| Compound | Symmetry | System | Functional | Remark | Result | experiment |
|---|---|---|---|---|---|---|
| ScZnAl | P-6m2 | - | r²SCAN | - | formation enthalpy -0.48 eV atom⁻¹ | - |
| Ag<sub>3</sub>MnCl<sub>7</sub> | Cm | - | HSE06 | - | maximum absolute local magnetic moment on Mn (atomic-sphere integration) 3.78 μ_B; maximum absolute local magnetic moment on Ag (atomic-sphere integration) 0.17 μ_B; maximum absolute local magnetic moment on Cl (atomic-sphere integration) 0.12 μ_B | - |
| Ca<sub>2</sub>PtGe<sub>2</sub>Si | Fmmm | - | r²SCAN | - | EFG V<sub>zz</sub> (Ge) -5.13 ×10²¹ V/m²; magnitude of the Ge quadrupole coupling constant 24.3 MHz; frequency of the uppermost Ge NQR line 3.89 MHz; EFG V<sub>zz</sub> (Si) -2.64 ×10²¹ V/m² | - |
| CsTlCeCl<sub>6</sub> | P-31c | - | r²SCAN+rVV10 | - | E above hull 73 meV/atom; energy of cohesion 3.78 eV atom⁻¹; density ρ 3.41 g/cc; DFT+SOC formation energy -2.057 eV atom⁻¹ | - |
| Sb(0001)/rock salt-type LiCl(110) | - | - | r²SCAN+rVV10 | this method failed a lab check: a work of adhesion's change between two substrates | interfacial cleavage energy 0.23 J/m^2; W<sub>adh</sub> (upper limit 2 × metal surface energy) 0.23 J/m^2; Young's contact angle 103 degrees | - |
| Be<sub>2</sub>Sn<sub>2</sub>P<sub>3</sub>Bi | C2 | - | HSE06 | - | density ρ 5.267 g/cc; mean NN distance 2.315 Å; a-axis lattice constant 12.47 Å; unit cell dimension b 5.600 Å; lattice constant c 5.599 Å; lattice angle β of the conventional cell 116.0 degrees | - |
| Eu<sub>2</sub>O<sub>2</sub>(CO<sub>3</sub>) | Cmcm | - | r²SCAN | - | μ_0M_s 1.36 T | - |
| Ta2Mo9 | P-1 | Hf substituting for Ta, 1 in 6 | PBEsol | - | energy of substitution 0.15 eV | - |
| Y<sub>2</sub>Cu<sub>3</sub>InGa<sub>4</sub> | P-4m2 | - | r²SCAN | - | In 5p PDOS per atom integrated over occupied states 2.3; DOS-weighted average of E − E<sub>F</sub> over occupied In 5p states -3.83 eV; Ga 4s PDOS per atom integrated over occupied states 1.1; DOS-weighted average of E − E<sub>F</sub> over occupied Ga 4s states -6.75 eV; Ga 4p PDOS per atom integrated over occupied states 2.5; DOS-weighted average of E − E<sub>F</sub> over occupied Ga 4p states -2.97 eV | - |
| orthorhombic BaTiO<sub>3</sub>(010) on a cubic RuSi(110) substrate | - | - | r²SCAN+rVV10 | - | work of separation (WoS) 1.77 J/m^2; minimum distance across the interface d<sub>min</sub> 1.66 Å; interface dipole Δ -1.44 eV | - |
| rhombohedral ScBO<sub>3</sub>(10-11) on a TiO<sub>2</sub>(101) [P4<sub>2</sub>/mnm] substrate, coincidence cell 2 | - | - | r²SCAN+rVV10 | - | work of separation (WoS) 1.23 J/m^2; minimum distance across the interface d<sub>min</sub> 1.87 Å; interface dipole Δ 0.0299 eV | - |
| As<sub>2</sub>SSe<sub>2</sub> | C2/m | - | MN12-SX | - | electron band mass 0.20 m0 | - |
| ScCuAs2 | P4/nmm | - | r²SCAN | - | resistivity × MFP, worst axis 128 ×10⁻¹⁶ Ω m² | - |
| Ba4HfTi3O12 | I4mm | electrons | r²SCAN+SOC | - | Seebeck coefficient at 600 K and a carrier concentration of 1e+18 cm⁻³ -632 μV K⁻¹; Seebeck coefficient at 600 K and a carrier concentration of 1e+19 cm⁻³ -434 μV K⁻¹; Seebeck coefficient at 600 K and a carrier concentration of 1e+20 cm⁻³ -246 μV K⁻¹; Seebeck coefficient at 600 K and a carrier concentration of 1e+21 cm⁻³ -111 μV K⁻¹ | - |
| Cs<sub>2</sub>Lu<sub>2</sub>Bi<sub>2</sub>S | I4/mmm | - | r²SCAN | - | a-axis lattice constant 5.179 Å; lattice constant c 19.84 Å; density ρ 6.652 g/cc; mean NN distance 3.074 Å | - |
| Pd<sub>2</sub>HfSn | Pmmn | - | r²SCAN | metallic, and in good metals electrons carry most of the heat | Pugh ratio (K/G) 4.85; v<sub>l</sub> 4.13 km/s; transverse elastic wave velocity v<sub>t</sub> 1.66 km/s; average sound speed v<sub>avg</sub> 1.88 km/s; Debye temperature T<sub>D</sub> 215 K; κ<sub>min</sub> 0.61 W m⁻¹ K⁻¹ | Pd2HfSn (I4/mmm): Debye temperature 171 K (polycrystal, calorimetric, T³ term of the low-temperature specific heat) |
| H4N2SO2 | Fdd2 | - | HSE06 | - | calculated E<sub>g</sub> (direct) 7.28 eV; calculated E<sub>g</sub> (with SOC) 7.28 eV | - |
| CuCdAlTe<sub>3</sub> | Cm | - | HSE06+SOC | - | intrinsic carrier concentration at 900 K 5.3e+15 cm^-3 | - |
| Cd4OF6 | P42/nmc | - | HSE06 | - | calculated E<sub>g</sub> (direct) 3.72 eV; calculated E<sub>g</sub> (with SOC) 3.69 eV | - |
| zirconium molybdate (ZrMo<sub>2</sub>O<sub>8</sub>) | P-3m1 | - | r²SCAN+SOC | - | valence-band spin-splitting energy 0.00 meV; valence-band spin-splitting coefficient α 0.00 eV Å; conduction-band spin splitting 0.00 meV; CB spin-splitting coefficient α 0.00 eV Å | - |
| EuAgAs | P6<sub>3</sub>/mmc | - | r²SCAN | - | magnetic moment at the Eu site 6.89 μ_B; magnetic moment at the As site -0.06 μ_B | - |
| NbFe | Pm-3m | - | r²SCAN | - | CIELAB lightness L* 77; a* value 0.00; CIELAB b* -2; C*<sub>ab</sub> 2 | - |
| LaPt2Al3 | P6/mmm | - | r²SCAN+SOC | - | electronic density of states near the Fermi level (within about 0.4 eV) 0.501 states/eV per atom | - |
| K<sub>4</sub>ZnW<sub>3</sub>O<sub>12</sub> | P-1 | - | r²SCAN | - | average volume per atom 17.7 A^3/atom | volume 17.56 Å³/atom (diffraction) |
| K<sub>2</sub>Cd<sub>2</sub>OSe<sub>2</sub> | C2/m | -1.5% biaxial strain in the (010) plane | HSE06 | - | a-axis lattice constant 12.96 Å; unit cell dimension b 4.268 Å; lattice constant c 7.498 Å; density ρ 4.475 g/cc; mean NN distance 2.480 Å; shortest O–neighbor distance in the first coordination shell 2.101 Å | - |
| TaSe2 | Ama2 | - | r²SCAN+D4 | - | magnetic moment 0.00 μB/atom | - |
| C<sub>16</sub>H<sub>14</sub>N<sub>2</sub>O<sub>3</sub>S | P-1 | - | r²SCAN+rVV10 | - | E above hull 215 meV/atom; energy of cohesion 5.09 eV atom⁻¹; density ρ 1.53 g/cc | - |
| rhombohedral Al<sub>2</sub>O<sub>3</sub>(01-12) deposited on cubic CdTe(110) | - | - | r²SCAN+rVV10 with HSE06 band edges | - | barrier height for holes going from Al<sub>2</sub>O<sub>3</sub> to CdTe -3.03 eV; barrier height for electrons going from CdTe to Al<sub>2</sub>O<sub>3</sub> 3.87 eV | - |
| ScRh<sub>2</sub>Sb<sub>2</sub> | Pmmn | - | r²SCAN | - | reflectivity at 450 nm 43 %; reflectivity at 550 nm 46 %; reflectivity at 633 nm 52 %; reflectivity at 650 nm 52 % | - |
| Ba(SH)2 | P-3m1 | - | r²SCAN+rVV10 | - | formation enthalpy -1.06 eV atom⁻¹ | - |
| FrTiVF6 | Imma | - | r²SCAN+U | - | Ti 3d PDOS per atom integrated over occupied states 2.0; DOS-weighted average of E − E<sub>VBM</sub> over occupied Ti 3d states -4.73 eV; V 3d PDOS per atom integrated over occupied states 3.4; DOS-weighted average of E − E<sub>VBM</sub> over occupied V 3d states -1.10 eV; F 2p PDOS per atom integrated over occupied states 5.7; DOS-weighted average of E − E<sub>VBM</sub> over occupied F 2p states -6.88 eV | - |
| Ni<sub>2</sub>RuInB | P4/mmm | - | r²SCAN | - | unscreened Drude ħω_p 2.41 eV; unscreened plasma energy (minimum over polarisation directions) 2.27 eV; lowest plasmon excitation energy 15.31 eV; −Re(ε)/Im(ε) at a wavelength of 633 nm 0.16; absorptance averaged over the solar spectrum in the opaque limit 46 %; daylight transmission at 10 nm thickness 27 % | - |